Calculated properties

According to r2SCAN meta-GGA, CsCl-type NiIn has a formation enthalpy of -0.1 eV/atom. Measurements on NiIn (P6/mmm) find a formation enthalpy of -47.35 kJ/mol (298.15 K, experimental value quoted from Schmid).
According to r2SCAN meta-GGA, SrBS$_3$ [No. 2] (spin polarization neglected) has a formation enthalpy of -1.2 eV/atom.